Calculated properties

| formula | symmetry | system | functional | remark | result | lab value |
|---|---|---|---|---|---|---|
| Ti₂Ta₂GeSi | No. 99 | lattice parameters set to Zr₂Ti₂GeSi values | DFT-PBEsol | - | lowest zone-center optical phonon frequency (negative if imaginary) 40.96 cm⁻¹ | - |
| CaFeCoC2 | I-4m2 | - | DFT-r2SCAN | - | worst-axis ρ_0λ 19.3 ×10⁻¹⁶ Ω m² | - |
| Sc4CoIr2Zn | R-3m | - | DFT-r2SCAN | - | D(E_F) with spin-orbit interaction 0.37 per eV per atom; cohesive energy with SOC 5.13 eV/atom | - |
| Sr₂Ni₃N₂ (strontium nickel nitride) | No. 64 | - | DFT-r2SCAN | - | Ni–N nearest-neighbor distance 1.77 Å; Sr–N nearest-neighbor distance 2.64 Å | - |
| Ba2ScMoO6 | I4/mmm | - | r2SCAN+U | - | magnitude of e²qQ/h at the Sc site 10.7 MHz; highest ν_NQR(Sc) 2.29 MHz; principal EFG component V_zz at the Mo site 5.53 ×10²¹ V/m²; EFG asymmetry parameter η at the Mo site 0.01; magnitude of e²qQ/h at the Mo site 2.94 MHz; highest ν_NQR(Mo) 0.882 MHz | - |
| NaI | - | Schottky pair, rock-salt | RPA+ on HSE06's orbitals | - | formation energy for non-interacting defects with full formal charges 1.77 eV | - |
| Ag2InBSe4 | I-4 | - | DFT-r2SCAN | - | u_rms of Se along c at 298 K 0.138 Å; 298 K rms displacement ⟨u_⊥c²⟩^(1/2) of selenium atoms 0.118 Å | - |
| MgCd₃Te₄ (magnesium cadmium telluride) | No. 115 | - | PET-OMat-S (machine-learned potential) | - | cell volume per atom 35.9 Å3/atom | - |
| intermetallic TiTaMoRh | No. 216 | - | DFT-r2SCAN | - | elastic constant C11 426 GPa; elastic constant C12 128 GPa; elastic constant C44 82.0 GPa | - |
| Rb₃TcN₃ (rubidium technetium nitride) | No. 14 | - | DFT-r2SCAN | - | energy above hull (E_hull) 0.0 meV atom⁻¹; atomization energy per atom 3.61 eV/atom; crystallographic density D_x 4.32 g/cm^3 | - |
| Mg3Sn | P63/mmc | at 300 K | DFT-r2SCAN | metallic, and in good metals electrons carry most of the heat; the lattice part leaves out scattering by electrons, so may be too high | lattice contribution to the thermal conductivity 1.8 W m-1 K-1; k_L (no isotope scattering) 1.8 W m-1 K-1; κ_L at 100 nm grain size 1.6 W m-1 K-1; phonon thermal diffusivity 1.0 mm²/s; C_V 1.77 MJ/(m³ K); anharmonic phonon linewidth as a percentage of phonon frequency (weighted by heat capacity) 4.4 | - |
| γ-NiB₄O₇ | - | - | r2SCAN+U | - | energy above hull (E_hull) 0.0 meV atom⁻¹; crystallographic density D_x 3.89 g/cm^3 | - |
| Co₃In₂O₈ (cobalt indium oxide) | No. 12 | (110) face, O-terminated, with O and In beneath | DFT-r2SCAN | - | local magnetic moment of the topmost Co atoms 1.79 μ_B | - |
| WMoN₄ (tungsten molybdenum nitride) | No. 187 | - | DFT-HSE06 | - | theoretical smallest direct gap 1.50 eV | - |
| intermetallic TaPt₂ | No. 139 | - | rev-vdW-DF2 | without LO-TO splitting | highest phonon wavenumber at q = 0 (without LO–TO splitting) 181 cm⁻¹ | - |
| Cr₄La₄SeS | No. 12 | - | DFT-r2SCAN | not the ground state; doubtful | DOS near E_F (about ±0.2 eV) 0.712 states/eV per atom | - |
| CsDyBeTe₃ (cesium dysprosium beryllium telluride) | No. 63 | - | the Bethe-Salpeter equation (on r2SCAN's bands) | - | E_b^BSE (lowest singlet exciton) 0.284 eV; singlet–triplet energy gap ΔE_ST 51.1 meV; oscillator strength of the first bright exciton along its strongest polarization direction 1.21 per nm³; total oscillator strength per unit volume of the lowest-energy bright exciton 0.40 per nm³; energy difference ΔE between the first non-dark singlet state and the lowest singlet state 0.000 meV; energy of the first bright exciton relative to the lowest singlet exciton 0.000 meV | - |
| CsHoZnTe₃ (cesium holmium zinc telluride) | No. 63 | Zr dopant on a Ho site, optimal growth conditions for forming the defect | r2SCAN+rVV10 with HSE06 band edges | - | formation energy (charge +1, Fermi level at VBM) -0.77 eV; formation energy (charge 0, Fermi level at VBM) 0.40 eV; formation energy (charge -1, Fermi level at VBM) 2.27 eV | - |
| VNb2W3 | P4/mmm | - | DFT-r2SCAN | - | lowest zone-center optical phonon frequency (negative if imaginary) 67.07 cm⁻¹ | - |
| intermetallic Mg₂MnAl₃ | No. 40 | - | DFT-r2SCAN | - | crystallographic density D_x 2.96 g/cm^3; energy relative to competing phases 14 meV atom⁻¹; atomization energy per atom 3.04 eV/atom; total density of states (TDOS) at E_F 0.35 per eV per atom | - |
| intermetallic Y₂TaCo₂ | No. 71 | - | DFT-r2SCAN | - | cell volume per atom 19.4 Å3/atom | - |
| wurtzite GaN | P63mc | Zn on Ga's site next to interstitial Ga | DFT-HSE06 | Zn_Ga–Ga_i(+2) has rearranged away from the named sites; shallow levels aren't counted | upper limit of the stable charge-state range 2 e | - |
| alpha-zirconium monosilicide | - | - | r2SCANh | - | lattice constant a 6.989 Å; b-axis lattice constant 3.794 Å; c 5.301 Å | a = 6.993, b = 3.784, c = 5.3 Å (powder, Debye-Scherrer XRD, on the paper's own axes) |
| Ba₂NiB₂O₆ | No. 166 | - | r2SCAN+U | - | DOS effective mass m_d* of the conduction band 4.2 m_e; CB effective density of states at 300 K 2.2e+20 per cm³; splitting between the lowest CB and the next like-spin CB 0.19 eV; effective hole mass 1.9 m_e; hole density-of-states effective mass 2.2 m_e; valence band effective density of states N_v at 300 K 8e+19 per cm³ | - |
| Pd₂ZrSi (palladium zirconium silicide) | No. 63 | - | DFT-HSE06 | - | theoretical bandgap 0.00 eV | - |
| intermetallic Zr₂NbIr | No. 40 | lattice parameters set to Ta₂NbIr values | DFT-r2SCAN | - | DOS near E_F (about ±0.2 eV) 0.810 states/eV per atom | - |
| vanadyl molybdate | No. 8 | - | r2SCAN+U+rVV10 | - | K_0 100 GPa | - |
| Ba₂SnTe₅ (barium tin telluride) | No. 62 | - | r2SCAN+rVV10 | - | per-atom electron population of the occupied Ba(5p) states 6.0; E_F-referenced center of mass of the occupied Ba 5p partial DOS -14.03 eV; per-atom electron population of the occupied Sn(5s) states 1.4; E_F-referenced center of mass of the occupied Sn 5s partial DOS -8.85 eV; per-atom electron population of the occupied Sn(5p) states 2.3; per-atom electron population of the occupied Te(5s) states 1.9 | - |
| bismuth metaphosphate | No. 14 | electron transport | HSE06 + spin-orbit coupling | - | thermoelectric power (TEP) at 300 K with doping of 1e+18 per cubic centimetre -675 μV/K; thermoelectric power (TEP) at 300 K with doping of 1e+19 per cubic centimetre -477 μV/K; thermoelectric power (TEP) at 300 K with doping of 1e+20 per cubic centimetre -281 μV/K; thermoelectric power (TEP) at 300 K with doping of 1e+21 per cubic centimetre -100 μV/K | - |
| tetragonal β-bismuth sesquioxide | - | O vacancy (Va_O) diffusion, ion charge: -2, path: the easiest | r2SCAN on a learned potential's paths | - | activation energy for migration 0.70 eV | - |
| CaLaO₄B | No. 62 | - | DFT-r2SCAN | - | electron Fröhlich coupling constant 2.88; polaron binding energy for electrons 177 meV; electron-polaron mass m_pol 1.2 m_e; hole Fröhlich parameter α_h 5.08; binding energy of the hole polaron 316 meV; effective LO phonon energy ħω_LO 58 meV | - |
| zinc-blende CdS | F-43m | - | r2SCAN shifted to the HSE06 gap | - | n(0) 2.29; high-frequency dielectric constant ε_∞ 5.24; n at 589 nm 2.57; direct optical absorption onset E_onset at 1 μm⁻¹ 2.12 eV; theoretical optical absorption onset relative to E_g 0.02 eV; direct optical absorption onset E_onset at 10 μm⁻¹ 3.34 eV | refractive index 2.5 (hawleyite, at 589 nm), electronic permittivity 5.27 (zincblende) |